We ran HSE06+D3 on orthorhombic Ge2H6O2S in Cmcm (-1.5% uniaxial strain along [010]) and found that its lattice constant a is 7.820 Å, its lattice constant b is 9.364 Å, its lattice constant c is 8.582 Å, its density is 2.276 g/cm³, its mean distance to the nearest neighbour is 1.499 Å and its shortest distance from Ge to its first shell of neighbours is 1.514 Å.

We ran r2SCAN meta-GGA on monoclinic Sc6Zn6SnSi2 in C2/m and found that its lattice constant a is 7.691 Å, its lattice constant b is 13.14 Å, its lattice constant c is 5.299 Å, its density is 5.204 g/cm³, its mean distance to the nearest neighbour is 2.639 Å and its β of the conventional cell is 94.01 °.

When tetragonal Ba4SnF10 in I4/m is calculated with r2SCAN meta-GGA, the lattice constant a is 9.660 Å, the lattice constant c is 6.116 Å, the density is 4.993 g/cm³, the mean distance to the nearest neighbour is 2.601 Å and the shortest distance between two atoms is 2.561 Å.

When SrCuAgGeS3Se in P1 (at 2 GPa) is calculated with GGA-PBEsol, the lattice constant a is 5.948 Å, the lattice constant b is 5.970 Å, the lattice constant c is 6.007 Å, the density is 5.159 g/cm³, the mean distance to the nearest neighbour is 2.378 Å and the shortest distance from Cu to its first shell of neighbours is 2.224 Å.

When substitutional C on the Se site (C_Se) in wurtzite MgSe (1 in 24) is calculated with r2SCAN meta-GGA, the lattice constant a is 4.205 Å, the lattice constant c is 6.746 Å, the mean distance from the doped site to its 4 nearest neighbours is 2.284 Å and the change in volume per atom is -1.792 %.

We ran GGA-PBEsol on Mn6Ge2P in P-62m (no spin) and found that its lattice constant a is 6.640 Å, its lattice constant c is 2.624 Å, its density is 8.385 g/cm³ and its mean distance to the nearest neighbour is 2.337 Å.

When Ni substituting for Co (11-fold site) in CuCo2Ge2 in P2/c (1 in 12) is calculated with r2SCAN meta-GGA, the lattice constant a is 3.832 Å, the lattice constant b is 6.626 Å, the lattice constant c is 4.966 Å, the mean distance from the doped site to its 11 nearest neighbours is 2.491 Å and the change in volume per atom is 0.204 %.

We ran r²SCAN+rVV10 on α-MoTe2 and found that its lattice constant a is 3.542 Å, its lattice constant c is 14.18 Å, its density is 7.569 g/cm³, its mean distance to the nearest neighbour is 2.721 Å, its shortest distance from Mo to its first shell of neighbours is 2.721 Å and its longest distance from Mo to its first shell of neighbours is 2.721 Å. When it is measured, a = 3.53, c = 13.96 Å (2H) and the density is 7.7 g/cm³.

When tetragonal LaB4 in P4/mbm is calculated with r²SCAN0, the lattice constant a is 7.305 Å and the lattice constant c is 4.177 Å. In experiments on it, a = 7.324, c = 4.181 Å.

We ran r²SCAN+D4 on tetragonal AuI in P4_2/ncm and found that its lattice constant a is 4.313 Å and its lattice constant c is 14.127 Å. As measured, it has a = 4.35, c = 13.73 Å (tetragonal, powder).

When monoclinic Hg3Se2Br2 in C2/m is calculated with vdW-DF-cx, the lattice constant a is 17.409 Å, the lattice constant b is 9.247 Å, the lattice constant c is 9.978 Å and the cell angle β is 90.64 degrees. As measured, it has a = 17.529, b = 9.408, c = 9.775 Å (on the paper's own axes).

We ran optB86b-vdW on trigonal Zn3In2S6 in P3m1 and found that its lattice constant a is 3.875 Å and its lattice constant c is 18.292 Å. Experimentally, Zn3In2S6 (P3m1) has a = 3.87, c = 18.9 Å (diffraction).